## ZrRhPt (P63/mmc)
DFT (r2SCAN) results
nearest neighbours (Zr–Rh): 2.63 Å
nearest neighbours (Pt–Pt): 2.76 Å

## CaCdSn2Se4 (P2/m), Dy_Ca defect, growth conditions giving the lowest defect formation energy
r²SCAN+rVV10 with HSE06 band edges results
formation energy with Fermi level at valence band top (charge +1): -0.32 eV
formation energy with Fermi level at valence band top (charge 0): -0.05 eV

## TiAgAl6 (P-6m2)
DFT (r2SCAN) results
interband ε2 (3 eV): 25
interband ε2 (5 eV): 5.0

## Mg2ZnCdSSe3 (Cm), 2 + 2 superlattice
DFT (r2SCAN) results
mean electron effective mass: 0.17 electron masses

## Pd2SnS6 (C2/m)
DFT (PBEsol) results
remark: doubtful: it includes the strain energy of another functional's geometry
formation energy: -0.33 eV per atom

## MgCr2O6 (C2/m)
r²SCAN+U results
formation energy: -2.04 eV per atom

## MnInGaAlO6 (P1)
hybrid DFT (HSE06) results
calculated band gap: 3.00 eV

## FeRh2Pt5 (Fmmm)
r²SCAN + spin-orbit coupling results
spin magnetisation: 0.71 T

## BaAu3Ge (P4/nmm), (201) slab, Ge-terminated, with Au beneath
DFT (r2SCAN) results
tensile surface stress averaged over directions: 0.7 N/m

## NiCoP2S6 (C2)
r²SCAN+rVV10 results
electrons per atom (filled shells, Ni 3d): 8.5
band centre from the valence band top (filled shells, Ni 3d): -2.29 eV
electrons per atom (filled shells, Co 3d): 7.4
band centre from the valence band top (filled shells, Co 3d): -2.40 eV
electrons per atom (filled shells, P 3p): 2.9
electrons per atom (filled shells, S 3p): 4.6

## SrPdCuSb2 (P4/nmm)
DFT (r2SCAN) results
interband ε2 (3 eV): 12
interband ε2 (5 eV): 7.0

## TlNi2SbO6 (R3)
r²SCAN+U results
nearest neighbours (Sb–O): 1.98 Å
nearest neighbours (Ni–O): 2.03 Å
nearest neighbours (Tl–O): 2.17 Å

## Pd2PtAu2 (C2/m)
hybrid DFT (HSE06) results
calculated band gap: 0.00 eV

## YAlO3 (R32)
DFT (PBEsol) results
lowest optical phonon at the zone centre (negative if imaginary): 124.8 cm⁻¹
mean electronic relative permittivity: 3.974
mean lattice thermal conductivity at 300 K: 3.106 W/(m K)
lattice thermal conductivity across the c axis at 300 K: 3.335 W/(m K)
lattice thermal conductivity along the c axis at 300 K: 2.649 W/(m K)
mean lattice thermal conductivity at 300 K with a single isotope of each element: 3.106 W/(m K)
measured: YAlO3 (orthorhombic distorted perovskite (Pbnm), Pnma): electronic permittivity 3.7 (single crystal, along c, 300 K, spectroscopic ellipsometry); YAlO3 (orthorhombic, Pnma): thermal conductivity 11 W/(m K), thermal conductivity 11 W/(m K) (single crystal, 300 K, undoped)

## Sr3SiO (Imma)
hybrid DFT (HSE06) results
calculated band gap: 0.56 eV
measured: Sr3SiO (Pnma): band gap 0.84 eV (powder, diffuse reflectance)

## Mn3NiPd4 (Fmmm)
DFT (r2SCAN) results
bulk modulus: 149 GPa

## Ba3Ce2O5Cl2 (I4/mmm)
r²SCAN+U results
electron mass (in the ab plane): 0.62 m_e
electron mass (along c): 12 m_e

## C7H14NNaO9P2 (P-1)
r²SCAN+rVV10 results
field gradient Vzz (Na): 0.81 ×10²¹ V/m²
field gradient's asymmetry (Na): 0.55
quadrupole coupling size (Na): 2.05 MHz
highest NQR line (Na): 1.07 MHz
field gradient Vzz (N): -2.65 ×10²¹ V/m²
field gradient's asymmetry (N): 0.66

## Cs2SnH6 (P-3m1)
MACE-MPA-0 (machine-learned potential) results
shear modulus (Hill average): 5.63 GPa
Young's modulus (Hill average): 14.95 GPa
elastic constant C11: 28.76 GPa
elastic constant C12: 12.17 GPa
elastic constant C13: 8.88 GPa
elastic constant C33: 17.95 GPa

## Sc0.75Lu1.25O3 (Ia-3), random alloy
DFT (r2SCAN) results
formation energy: -3.85 eV per atom

## ecandrewsite (ZnTiO3)
PET-OMat-S (machine-learned potential) results
volume: 10.7 Å³ per atom

## Rb6O(AsO4)Cl (F-43m)
hybrid DFT (HSE06) results
calculated least direct gap: 2.93 eV
calculated band gap with spin-orbit coupling: 2.87 eV

## Mg2CdO3 (P-3m1), electrons in the conduction band
HSE06 + spin-orbit coupling results
highest power factor over relaxation time (300 K): 2.3 ×10¹⁰ W/(m K² s)
highest power factor over relaxation time (600 K): 6.4 ×10¹⁰ W/(m K² s)
highest power factor over relaxation time (900 K): 11 ×10¹⁰ W/(m K² s)

## Cs3TmBi2S6 (C2/m)
r²SCAN+rVV10 results
field gradient Vzz (Bi): -1.00 ×10²¹ V/m²
field gradient's asymmetry (Bi): 0.21
quadrupole coupling size (Bi): 10.2 MHz
highest NQR line (Bi): 1.69 MHz

## Ta(110) on La2O3(0001) (A-type sesquioxide structure)
r²SCAN+rVV10 results
spacing: 1.50 Å

## Rb2PuBr6 (P4/mnc)
r²SCAN+rVV10 shifted to the HSE06 gap results
refractive index at 589 nm (across c): 1.96
refractive index at 589 nm (along c): 1.98

## Hg2Zn3S3Se2 (R3m)
DFT (PBEsol) results
formation energy: -0.50 eV per atom

## Cd5Se4S (P3m1)
r²SCAN+rVV10 results
elastic constant (C11): 75.3 GPa
elastic constant (C12): 48.3 GPa
elastic constant (C13): 41.5 GPa
elastic constant (C33): 85.5 GPa
elastic constant (C44): 12.3 GPa
elastic constant (C14): -0.3 GPa

## MnHf8Te6 (Pmmn)
r²SCAN+rVV10 results
nearest neighbours (Mn–Hf): 2.66 Å
nearest neighbours (Hf–Te): 2.85 Å

## MgYNO (P4/mmm)
hybrid DFT (HSE06) results
formation energy: -2.21 eV per atom

## Rb8I3BrCl4 (R-3m)
r²SCAN+rVV10 results
hole mass (in the ab plane): 3.2 m_e

## RhSi2O(PO4)3 (P321)
DFT (r2SCAN) results
remark: without LO-TO splitting
highest zone-center phonon frequency: 1275 cm⁻¹